At the the study of a defect (r²SCAN+rVV10, against HSE06's band edges) level, N on Te's site in Zn3BeTe4 (Pmn21) shows a defect's formation energy in mid-gap, under the growth that favours it of 2.39 eV.
At the r²SCAN+rVV10 level, CuNiSn$_{4}$ (R-3m) shows an energy of formation of 0.0 eV per atom.
At the r²SCAN+U level, NaNpSn$_{2}$Cl$_{8}$ (P-1) shows a magnetisation of 0.13 T.
According to r²SCAN, SrMgB$_{2}$O$_{5}$ (P2$_{1}$/c) has an electron density of states mass of 0.50 m_e, an effective density of conduction states at 300 K of 9e+18 per cm³, a distance to the next conduction band of 0.87 eV, a hole mass of 5.5 m_e, a hole density of states mass of 8.0 m_e and an effective density of valence states at 300 K of 5.7e+20 per cm³.
At the r²SCAN level, In$_{3}$Ga$_{2}$Sb$_{3}$Te$_{3}$ (Pmm2) shows a volume of 34 Å³ per atom.
At the r²SCAN level, Fe2VGa (P4/mmm) shows a mean Bader charge (Fe) of -0.43 e, a mean Bader charge (V) of 0.93 e and a mean Bader charge (Ga) of -0.06 e.
At the r²SCAN level, SnSiO$_{3}$ (P2/c) shows a bulk modulus of 83 GPa.
According to HSE, NaIF$_{6}$ (R-3) has a calculated band gap of 5.4 eV.
According to r²SCAN, trirutile ZnSb$_{2}$O$_{6}$ has a field gradient Vzz (Zn) of 1.94 ×10²¹ V/m², a field gradient's asymmetry (Zn) of 0.49, a quadrupole coupling size (Zn) of 5.72 MHz, a highest NQR line (Zn) of 1.65 MHz, a field gradient Vzz (Sb) of -4.28 ×10²¹ V/m² and a field gradient's asymmetry (Sb) of 0.14.
At the DFT-LDA level, an ultrathin sheet of Si$_{2}$Se (Cmcm) (layer count 3) shows a cleavage energy of 0.2 J/m².
At the r²SCAN level, Y$_{3}$Rh$_{4}$P$_{4}$ (Immm) shows an electrons per atom (filled shells, Y 4d) of 2.2, an electrons per atom (filled shells, Rh 4d) of 8.3, a band centre from the Fermi level (filled shells, Rh 4d) of -2.97 eV, an electrons per atom (filled shells, P 3p) of 3.6 and a band centre from the Fermi level (filled shells, P 3p) of -4.37 eV.
At the r²SCAN+rVV10 level, SbBO$_{3}$ (P2$_{1}$/c) (300 K) shows a frequency below which heat is carried (50%) of 47 cm-1 and a frequency below which heat is carried (90%) of 362 cm-1.
According to r²SCAN+rVV10, Hg$_{3}$Bi$_{4}$Sb$_{2}$ (P-1) has an electrons per atom (filled shells, Sb 5s) of 1.8, a band centre from the Fermi level (filled shells, Sb 5s) of -9.20 eV, an electrons per atom (filled shells, Sb 5p) of 3.4 and a band centre from the Fermi level (filled shells, Sb 5p) of -3.00 eV.
According to r²SCAN+rVV10, an excess electron self-trapped as a small polaron in ordered Mg$_{0.25}$Hg$_{0.75}$S (P-43m) (remark: no self-trapped carrier was found) has a trapping energy of 0.00 eV.
At the r²SCAN+rVV10 level, a neutral Au vacancy (site 2 of 3) in Pd2Au5Ag (Pbam) (32-atom cell, from the pure elements) (remark: doubtful: it includes the strain energy of another functional's geometry) shows a defect formation energy of 1.3 eV.
According to rMS-RPBEl, Pb3ZnS3Te (Pm) has an energy of formation of -0.4 eV per atom.
At the MACE-MPA-0 (machine-learned potential) level, Co$_{2}$Pt$_{2}$NiAl$_{5}$ (Amm2) (-1.2% uniaxial strain parallel to [010]) shows a volume of 13 Å³ per atom.
According to r²SCAN+rVV10, Cd(OH)2 (P-3m1) has a shear modulus of 26.5 GPa, a Young's modulus of 68.7 GPa, a Poisson ratio of 0.29, a density of 5.01 g/cm³, a hydrostatic bulk modulus of 50.7 GPa and a universal anisotropy index of 0.54. In the lab, it shows a density of 4790 kg/m³ (trigonal, 288 K) and a bulk modulus of 37.6 GPa (powder, 300 K, X-ray diffraction in a diamond anvil cell).
According to r²SCAN, Cu$_{3}$AsS$_{4}$ (I-42m) has a mean linear thermal expansion (1000 K) of 14.6 ppm/K.
According to r²SCAN, AuZn$_{2}$ (Immm) has a volume of 15 Å³ per atom.
At the HSE level, RbPbAt$_{3}$ (R3c) shows a calculated least direct gap of 2.05 eV.
At the r²SCAN level, YCuSnS₃ (P2₁/m, No. 11) shows a mean longitudinal polar phonon of 30 meV.
According to r²SCAN+rVV10, Ag5Br4Cl2 (C2/m) has a unscreened plasma energy of free electrons of 1.28 eV, a least unscreened plasma energy over polarisations of 0.68 eV, a lowest plasmon of 1.48 eV, a width of clear window above plasmon of 0.00 eV, a sunlight absorbed by an opaque piece of 83 % and a daylight through a 10 nm film of 94 %.
At the DFT-LDA level, In6PSb3As2 (C2) (remark: doubtful: it includes the strain energy of another functional's geometry) shows an energy of mixing from In6PAs5 and In6PSb5 in the C222 structure of 6.908 meV/atom.
At the r²SCAN with HSE06 band edges level, interstitial O in Na2PdO2 (Immm) (in the growth that favours it most) (remark: further charges may be stable) shows a formation energy with Fermi level in mid gap of 0.84 eV.
At the HSE level, chalcopyrite ZnSnP2 (I-42d) (+0.8% uniaxial strain along [001]) shows a volume of 23 Å³ per atom.
At the r²SCAN level, Ti2Ni9Sb (P4/mmm) shows a width of hyperbolic range of 0.00 eV and a mean interband ε2 from 800 to 2500 nm of 48.
At the r²SCAN level, Ca$_{2}$Pt$_{3}$Si (R-3m) shows an absorption of a small sphere in water (400 to 700 nm) of 21 μm²/μm³ and an absorption of a small sphere in water (700 to 1350 nm) of 4.9 μm²/μm³.
At the r²SCAN with HSE06 band edges level, C$_{\mathrm{N}}$ in Na$_{2}$Li(NH$_{2}$)$_{3}$ (P4$_{2}$/m) (8k site at (0.2, 0.72, 0.34), chemical potentials set by the host's decomposition phases) shows a formation energy with Fermi level at valence band top (charge +1) of 0.90 eV, a formation energy with Fermi level at valence band top (charge 0) of 2.40 eV and a formation energy with Fermi level at valence band top (charge -1) of 5.33 eV.
At the r²SCAN+rVV10 level, Hg$_{2}$SnBr$_{6}$ (P-1) shows an energy above hull of 41 meV/atom, a cohesive energy of 2.14 eV/atom, a density of 5.70 g/cm³ and a formation energy with spin-orbit coupling of -0.589 eV/atom.
At the r²SCAN level, PbTiO3 (P21/m) shows a nearest neighbours (Ti–O) of 1.76 Å and a nearest neighbours (Pb–O) of 2.24 Å.
According to r²SCAN, 3R delafossite YCuO$_{2}$ has a lowest optical phonon at the zone centre (negative if imaginary) of 126.6 cm⁻¹, a mean electronic relative permittivity of 4.633, a long-wavelength refractive index (mean over directions) of 2.152 and a birefringence (extraordinary less ordinary index) of -0.157.